We ran PET-OMAD-S (machine-learned potential) on cubic ordered Zn0.75Hg0.25Se [P-43m] and found that its mean linear thermal expansivity at 300 K is 6.483 ×10⁻⁶ K⁻¹, its mean Gruneisen parameter ⟨γ⟩ (300 K) is 0.695, its constant-pressure heat capacity (Cp) at 300 K is 47.88 J/(mol K) and its standard entropy at 298.15 K is 79.02 J/(mol K). When tetragonal ScTiRu2 [P4/mmm] is calculated with GGA-PBEsol, the mean linear thermal expansivity at 300 K is 7.874 ×10⁻⁶ K⁻¹, the mean Gruneisen parameter ⟨γ⟩ (300 K) is 1.778, the constant-pressure heat capacity (Cp) at 300 K is 94.36 J/(mol K) and the standard entropy at 298.15 K is 114.08 J/(mol K). When MgAgAs-type hafnium nickel tin (HfNiSn) is calculated with GGA-PBEsol, the mean linear thermal expansivity at 300 K is 7.901 ×10⁻⁶ K⁻¹, the mean Gruneisen parameter ⟨γ⟩ (300 K) is 1.563, the constant-pressure heat capacity (Cp) at 300 K is 71.46 J/(mol K) and the standard entropy at 298.15 K is 99.00 J/(mol K). Measurements on Ti (P63/mmc) find a linear thermal expansion coefficient of 8.4 10⁻⁶/K (hcp, 298 K), a Grüneisen parameter of 1.18, a heat capacity of 25 J/(mol K) (at STP) and a standard entropy of 7.24 cal/(mol K) (α, 298 K). When hcp titanium (Ti) is calculated with GGA-PBEsol, the mean linear thermal expansivity at 300 K is 7.433 ×10⁻⁶ K⁻¹, the mean Gruneisen parameter ⟨γ⟩ (300 K) is 1.101, the constant-pressure heat capacity (Cp) at 300 K is 24.32 J/(mol K) and the standard entropy at 298.15 K is 31.75 J/(mol K). When monoclinic BaGaSiH [Cm] is calculated with GGA-PBEsol, the mean linear thermal expansivity at 300 K is 12.29 ×10⁻⁶ K⁻¹, the mean Gruneisen parameter ⟨γ⟩ (300 K) is 1.179, the constant-pressure heat capacity (Cp) at 300 K is 76.36 J/(mol K) and the standard entropy at 298.15 K is 107.04 J/(mol K). We ran PET-OMAD-S (machine-learned potential) on cubic Ta3Mo [Fm-3m] and found that its mean linear thermal expansivity at 300 K is 7.866 ×10⁻⁶ K⁻¹, its mean Gruneisen parameter ⟨γ⟩ (300 K) is 1.938, its constant-pressure heat capacity (Cp) at 300 K is 97.56 J/(mol K) and its standard entropy at 298.15 K is 153.84 J/(mol K). We ran GGA-PBE on tetragonal CaMgS2 [P4/mmm] and found that its mean linear thermal expansivity at 300 K is 22.18 ×10⁻⁶ K⁻¹, its mean Gruneisen parameter ⟨γ⟩ (300 K) is 2.290, its constant-pressure heat capacity (Cp) at 300 K is 96.44 J/(mol K) and its standard entropy at 298.15 K is 119.40 J/(mol K). In experiments on TiFe (Pm-3m), the heat capacity is 46.75 J/(mol K) (298 K) and the standard entropy is 52.72 J/(mol K) (298 K). We ran GGA-PBEsol on TiFe [Pm-3m] and found that its mean linear thermal expansivity at 300 K is 7.321 ×10⁻⁶ K⁻¹, its mean Gruneisen parameter ⟨γ⟩ (300 K) is 1.529, its constant-pressure heat capacity (Cp) at 300 K is 45.50 J/(mol K) and its standard entropy at 298.15 K is 48.12 J/(mol K). When fluorite-type niobium dihydride (NbH2) [Fm-3m] is calculated with GGA-PBE, the mean linear thermal expansivity at 300 K is 4.920 ×10⁻⁶ K⁻¹, the mean Gruneisen parameter ⟨γ⟩ (300 K) is 1.288, the constant-pressure heat capacity (Cp) at 300 K is 29.814 J/(mol K) and the standard entropy at 298.15 K is 34.74 J/(mol K). When La2PTe [P4/mmm] is calculated with PET-OMAD-S (machine-learned potential), the mean linear thermal expansivity at 300 K is 18.30 ×10⁻⁶ K⁻¹, the mean Gruneisen parameter ⟨γ⟩ (300 K) is 2.689, the constant-pressure heat capacity (Cp) at 300 K is 101.12 J/(mol K) and the standard entropy at 298.15 K is 170.92 J/(mol K). Measurements on Ge (Fd-3m) at ambient pressure find a Grüneisen parameter of 0.76 (high-temperature value, thermal expansion). Measurements on Ge (cubic, Fd-3m) at ambient pressure find a standard entropy of 31.1 J/(mol K) (298 K). Measurements on Ge (diamond, Fd-3m) at ambient pressure find a linear thermal expansion coefficient of 5.9 10⁻⁶/K (300 K) and a heat capacity of 5.47 cal/(mol K) (300 K). When diamond-cubic germanium (Ge) [Fd-3m] (under 3 GPa pressure) is calculated with GGA-PBEsol, the mean linear thermal expansivity at 300 K is 4.555 ×10⁻⁶ K⁻¹, the mean Gruneisen parameter ⟨γ⟩ (300 K) is 0.641, the constant-pressure heat capacity (Cp) at 300 K is 23.02 J/(mol K) and the standard entropy at 298.15 K is 31.74 J/(mol K). When cubic ScTi3Ru4 [Im-3m] is calculated with GGA-PBEsol, the mean linear thermal expansivity at 300 K is 7.088 ×10⁻⁶ K⁻¹, the mean Gruneisen parameter ⟨γ⟩ (300 K) is 1.737, the constant-pressure heat capacity (Cp) at 300 K is 186.00 J/(mol K) and the standard entropy at 298.15 K is 216.48 J/(mol K). We ran PET-OMAD-S (machine-learned potential) on tetragonal Sc2Al5Rh [I4/mmm] and found that its mean linear thermal expansivity at 300 K is 12.50 ×10⁻⁶ K⁻¹, its mean Gruneisen parameter ⟨γ⟩ (300 K) is 1.682, its constant-pressure heat capacity (Cp) at 300 K is 184.00 J/(mol K) and its standard entropy at 298.15 K is 216.48 J/(mol K). Experiment gives GaP (F-43m) a linear thermal expansion coefficient of 5.3 10⁻⁶/K (zincblende, 300 K), a Grüneisen parameter of 0.76 (high-temperature value, thermal expansion), a heat capacity of 44.4 J/(mol K) (298 K) and a standard entropy of 52.3 J/(mol K) (cubic, 298 K). When zinc-blende GaP [F-43m] is calculated with PET-OMAD-S (machine-learned potential), the mean linear thermal expansivity at 300 K is 4.822 ×10⁻⁶ K⁻¹, the mean Gruneisen parameter ⟨γ⟩ (300 K) is 0.627, the constant-pressure heat capacity (Cp) at 300 K is 44.02 J/(mol K) and the standard entropy at 298.15 K is 54.14 J/(mol K). As measured, MgB2 (P6/mmm) has a linear thermal expansion coefficient of 8.3 10⁻⁶/K (298 K, approximate value), a heat capacity of 11.43 cal/(mol K) (293 K) and a standard entropy of 8.6 cal/(mol K) (298 K). We ran PET-OMAD-S (machine-learned potential) on AlB2-type magnesium diboride (MgB2) and found that its mean linear thermal expansivity at 300 K is 4.376 ×10⁻⁶ K⁻¹, its mean Gruneisen parameter ⟨γ⟩ (300 K) is 0.699, its constant-pressure heat capacity (Cp) at 300 K is 47.91 J/(mol K) and its standard entropy at 298.15 K is 33.42 J/(mol K). When orthorhombic Al2BP3 [Imm2] is calculated with PET-OMAD-S (machine-learned potential), the mean linear thermal expansivity at 300 K is 3.406 ×10⁻⁶ K⁻¹, the mean Gruneisen parameter ⟨γ⟩ (300 K) is 0.545, the constant-pressure heat capacity (Cp) at 300 K is 115.92 J/(mol K) and the standard entropy at 298.15 K is 109.20 J/(mol K). When cubic BeHg3S4 [P-43m] is calculated with GGA-PBEsol, the mean linear thermal expansivity at 300 K is 5.347 ×10⁻⁶ K⁻¹, the mean Gruneisen parameter ⟨γ⟩ (300 K) is 0.647, the constant-pressure heat capacity (Cp) at 300 K is 179.68 J/(mol K), the standard entropy at 298.15 K is 290.56 J/(mol K) and the birefringence (ne − no) is 0.000. When rock-salt nickel hydride (NiH) is calculated with PET-OMAD-S (machine-learned potential), the mean linear thermal expansivity at 300 K is 7.765 ×10⁻⁶ K⁻¹, the mean Gruneisen parameter ⟨γ⟩ (300 K) is 1.363, the constant-pressure heat capacity (Cp) at 300 K is 30.84 J/(mol K) and the standard entropy at 298.15 K is 29.54 J/(mol K). Experiment gives BeTe (F-43m) a linear thermal expansion coefficient of 7.66 10⁻⁶/K (300 K, handbook value). We ran GGA-PBEsol on zinc-blende beryllium telluride (BeTe) and found that its mean linear thermal expansivity at 300 K is 7.290 ×10⁻⁶ K⁻¹, its mean Gruneisen parameter ⟨γ⟩ (300 K) is 0.856, its constant-pressure heat capacity (Cp) at 300 K is 41.28 J/(mol K) and its standard entropy at 298.15 K is 52.86 J/(mol K). When BeAl2Rh3 [P-3m1] is calculated with GGA-PBEsol, the mean linear thermal expansivity at 300 K is 8.394 ×10⁻⁶ K⁻¹, the mean Gruneisen parameter ⟨γ⟩ (300 K) is 1.848, the constant-pressure heat capacity (Cp) at 300 K is 132.84 J/(mol K) and the standard entropy at 298.15 K is 141.60 J/(mol K). We ran GGA-PBEsol on rhombohedral Ba2SrAl3Si3H3 [R3] and found that its mean linear thermal expansivity at 300 K is 11.95 ×10⁻⁶ K⁻¹, its mean Gruneisen parameter ⟨γ⟩ (300 K) is 1.148, its constant-pressure heat capacity (Cp) at 300 K is 222.7 J/(mol K) and its standard entropy at 298.15 K is 278.6 J/(mol K). In experiments on KCl (Fm-3m), the linear thermal expansion coefficient is 38 10⁻⁶/K (rock-salt), the Grüneisen parameter is 1.54 (298 K, from expansion), the heat capacity is 51.5 J/(mol K) (298.15 K) and the standard entropy is 82.68 J/(mol K) (298 K). When sylvite (potassium chloride) (KCl) is calculated with GGA-PBEsol, the mean linear thermal expansivity at 300 K is 37.37 ×10⁻⁶ K⁻¹, the mean Gruneisen parameter ⟨γ⟩ (300 K) is 1.582, the constant-pressure heat capacity (Cp) at 300 K is 51.14 J/(mol K) and the standard entropy at 298.15 K is 82.82 J/(mol K). We ran GGA-PBEsol on rock-salt ScAs [Fm-3m] and found that its mean linear thermal expansivity at 300 K is 10.37 ×10⁻⁶ K⁻¹, its mean Gruneisen parameter ⟨γ⟩ (300 K) is 1.487, its constant-pressure heat capacity (Cp) at 300 K is 47.22 J/(mol K) and its standard entropy at 298.15 K is 59.36 J/(mol K). Experimentally, W (Im-3m) has a linear thermal expansion coefficient of 4.3 10⁻⁶/K (cubic, 298 K), a Grüneisen parameter of 1.54 (293 K), a heat capacity of 24.6 J/(mol K) (at STP) and a standard entropy of 32.65 J/(mol K) (bcc, 298 K). We ran GGA-PBE on W [Im-3m] and found that its mean linear thermal expansivity at 300 K is 4.595 ×10⁻⁶ K⁻¹, its mean Gruneisen parameter ⟨γ⟩ (300 K) is 1.718, its constant-pressure heat capacity (Cp) at 300 K is 24.32 J/(mol K) and its standard entropy at 298.15 K is 33.91 J/(mol K).